First-principles data

potassium titanium vanadium fluoride KTiVF6 (space group No. 15) by r2SCAN+U -> volume 16.1 Å^3/atom
P-3m1 SiTe2(10-10) on top of I41md NbP(103) by r2SCAN+rVV10 -> work of separation 0.80 J/m2, closest atomic contact across the interface 2.25 angstrom, V_CPD -0.44 eV
AsF6ISe6 (space group No. 13) by HSE06 -> calculated smallest direct gap 2.37 eV, calculated band gap in the presence of spin-orbit coupling 2.29 eV, calculated lowest direct bandgap including spin-orbit interaction 2.36 eV
sodium scandium hafnium oxide Na3Sc3HfO8 (space group No. 166) by r2SCAN -> CBM effective mass 1.20 mₑ
La6IrPt5 intermetallic (space group No. 12) by r2SCAN -> interband contribution to ε_2 at 0.5 eV 3.1, interband contribution to ε_2 at 0.75 eV 1.2, interband contribution to ε_2 at 1 eV 1.1, interband contribution to ε_2 at 1.25 eV 8.1, interband contribution to ε_2 at 1.5 eV 23, interband contribution to ε_2 at 2 eV 24
ErIO (space group No. 129) by HSE06 (remark: 4f levels left out) -> calculated smallest direct gap 4.63 eV, calculated band gap in the presence of spin-orbit coupling 4.09 eV
SSe3TiZr (space group No. 6), uniaxial strain ε = +1% along [001] by r2SCAN+rVV10 -> volume 23.4 Å^3/atom
PoRa (space group No. 225) by DD-RSH-CAM with spin-orbit coupling -> offset of the lowest direct gap above the band gap calculated with DD-RSH-CAM 0.00 eV
vanadium tungsten oxide VW6O12 (space group No. 1) by r2SCAN -> volume 12.6 Å^3/atom
SbTe8V4 (space group No. 216) by r2SCAN+rVV10 -> d_NN(V–Te) 2.69 angstrom, d_NN(Sb–Te) 2.83 angstrom
strontium magnesium silicide SrMgSi (space group No. 131) by vdW-DF3-opt1 -> density of electronic states g(E) within roughly 0.2 eV on either side of the Fermi level 0.241 states/eV per atom
cesium lithium scandium arsenide Cs2LiScAs2 (space group No. 72) by r2SCAN+rVV10 -> mean Bader charge on cesium atoms 0.68 e, mean Bader charge on lithium atoms 0.87 e, mean Bader charge on scandium atoms 1.61 e, mean Bader charge on arsenic atoms -1.93 e
sodium iron hydride Na3FeH7 (space group No. 136) by r2SCAN -> average Bader volume of Na 9.4 Å^3, average Bader volume of Fe 10.9 Å^3, average Bader volume of H 9.8 Å^3
BaSrZnGa intermetallic (space group No. 216) by r2SCAN -> volume-normalized absorption cross section of a small nanosphere in water (400–700 nm) 29 μm²/μm³, volume-normalized absorption cross section of a small nanosphere in water (700–1350 nm) 6.7 μm²/μm³
chalcopyrite As2CdSi by G0W0 with spin-orbit coupling -> calculated E_gap 1.45 eV; vs measured: band gap = 1.6 eV
ilmenite-type AsLiO3 by PBEsol -> volume 9.6 Å^3/atom; vs measured: volume = 9.48 Å³/atom (diffraction)
β-Ca3N2 by r2SCAN -> dE_g/dP 37.5 meV/GPa, calculated derivative of the band gap with respect to ln V -2.87 eV, calculated direct-gap volume deformation potential a_V -3.16 eV, inverse volume compressibility 76.6 GPa
cadmium lead sulfide CdPb4S5 (space group No. 139) by PBEsol -> formation energy -0.53 eV/atom
MgO10P2Ti2 (space group No. 14) by r2SCAN -> rms atomic displacement of magnesium per Cartesian direction at 298 K 0.079 angstrom, rms atomic displacement of titanium per Cartesian direction at 298 K 0.064 angstrom, rms atomic displacement of phosphorus per Cartesian direction at 298 K 0.062 angstrom, rms atomic displacement of oxygen per Cartesian direction at 298 K 0.087 angstrom
A15 Mo3Si (space group No. 223), +3% biaxial strain in (001), no Poisson relaxation by r2SCAN (remark: doubtful) -> density of electronic states g(E) within roughly 0.2 eV on either side of the Fermi level 0.501 states/eV per atom
triclinic CuO4W (space group No. 2) by revPBE+D3 -> calculated E_gap 0.60 eV; vs measured: band gap = 2.3 eV (triclinic, wolframite-related, 300 K, optical absorption)
TiCr2–Si(110) interface by r2SCAN -> specific interface energy γ_i 0.25 J/m2
CaGe2O5 (space group No. 2), substitutional La on the Ca site by HSE06 (remark: further charges may be stable) -> ε(+1/0) − E_v 4.58 eV, E_c − ε(+1/0) 0.04 eV
2H-WTe2 (space group P63/mmc), electrons by HSE06 + spin-orbit coupling -> thermopower at room temperature for a doping level of 1e+18 cm⁻³ -562 μV/K, thermopower at room temperature for a doping level of 1e+19 cm⁻³ -366 μV/K, thermopower at room temperature for a doping level of 1e+20 cm⁻³ -189 μV/K, thermopower at room temperature for a doping level of 1e+21 cm⁻³ -64 μV/K
YSc3Pd8Sn4 (space group R-3m) by r2SCAN -> bulk modulus K 124 GPa
hafnium zirconium niobium nitride Hf3Zr2NbN6 (space group No. 12) by r2SCAN -> calculated E_gap 0.00 eV
cobalt platinum sulfide CoPt2S4 (space group No. 74) by HSE06 -> calculated band gap in the presence of spin-orbit coupling 0.00 eV
Pd15PtIn4 intermetallic (space group No. 123) by r2SCAN -> interband contribution to ε_2 at 3 eV 10, interband contribution to ε_2 at 5 eV 5.9
P-3m1 La2O2S(01-11) on top of Pnma YCuS2(100) by r2SCAN+rVV10 -> work of separation 0.83 J/m2, closest atomic contact across the interface 2.16 angstrom, interface dipole -1.82 eV
AgScSeTe (space group No. 166) by PBEsol -> wavenumber of the lowest-lying optical phonon at the Brillouin zone centre (negative if imaginary) 56.06 cm^-1
Pt3S3Se2Te (space group No. 8), biaxially strained by +0.8% in the (001) plane by r2SCAN -> density of electronic states g(E) within roughly 0.2 eV on either side of the Fermi level 0.129 states/eV per atom
FePdNi3 intermetallic (space group No. 2) by PBEsol (remark: without LO-TO splitting) -> highest optical phonon frequency at Γ 300 cm^-1